Computed values

AlB2-type NbB2 (P6/mmm, #191), -1% uniaxial strain along [11-20]
functional: GGA-PBE
electronic density of states near the Fermi level (within about 0.2 eV): 0.339 states/eV per atom
average Fermi velocity: 8.333 10⁵ m/s

2H-MoTe2 (P63/mmc, #194), freestanding sheet, 2 layers
functional: LDA
cleavage energy Ecl: 0.2 J/m^2

Si31Bi (I-43m), (310) surface
functional: r²SCAN
surface energy: 1.5 J/m^2

trigonal Ag2GaAlO4 (P-3m1, #164), (11-20) surface, 4.5 Å film
functional: GGA-PBE
surface energy: 1.0 J/m^2

tetragonal SrPtN (P42/mmc, #131)
functional: r2SCAN+rVV10
ΔHf: -0.8 eV per atom

cubic Zr3Al (Pm-3m, #221)
functional: EAM (force field)
volume: 22 Å³ per atom
experiment: volume = 21.18 Å³/atom (diffraction)

C15 CaPd2
functional: GGA-PBEsol
computed bandgap energy: 0.0 eV

cubic Mg2NiSn (F-43m, #216)
functional: r2SCAN+rVV10
volumetric mass density: 5.49 g/cc
crystal binding energy relative to isolated atoms: 3.04 eV per atom
D(EF): 0.331 per eV per atom

cubic ZrPtGe (F-43m, #216), -3% uniaxial strain along [110]
functional: PBEsol on HSE06 bands with spin–orbit coupling
electron mobility (directional average, 300 K): 60.55 cm² V⁻¹ s⁻¹
μe along the stress axis at 300 K: 50.99 cm² V⁻¹ s⁻¹
μn (⊥ stress, avg., 300 K): 65.32 cm² V⁻¹ s⁻¹
hole mobility μh at 300 K (averaged over directions): 361.5 cm² V⁻¹ s⁻¹
hole mobility along the stress direction at 300 K: 598.6 cm² V⁻¹ s⁻¹
average hole mobility perpendicular to the stress at 300 K: 242.9 cm² V⁻¹ s⁻¹

Sn2SSe3 (P21/m), sheet, 1 layer
functional: PET-OMAD-S+D3(BJ) (machine-learned potential)
cleavage energy Ecl: 0.6 J/m^2

rhombohedral InBPSb (R3m, #160)
functional: PET-OMat-S (machine-learned potential)
K0: 68 GPa

SrMgO2 (P4/mmm)
functional: LDA
remark: doubtful: the cell and its end members may not have kept one structure
energy relative to the composition-weighted average of SrO and MgO in their Fm-3m forms: 367.0 meV atom⁻¹

PaSnN3 (R3c)
functional: optB86b-vdW
ΔHf: -0.8 eV per atom

hexagonal NaCuSe (P63/mmc, #194)
functional: r²SCAN
computed direct band gap: 0.47 eV

hexagonal Na2MgHg (P63/mmc, #194)
functional: RPBE
frequency of the lowest Γ-point optical mode (negative values denote imaginary frequencies): 27.98 cm-1

hexagonal NiWN2 (P63/mmc, #194)
functional: r²SCAN
largest atomic magnetic moment: 1.37 Bohr magnetons
saturation magnetic polarisation Js: 0.00 T
magnitude of the spin polarization at the Fermi level: 0.0 %
energy of the lowest non-ferromagnetic order relative to the ferromagnetic state: -93 meV per magnetic atom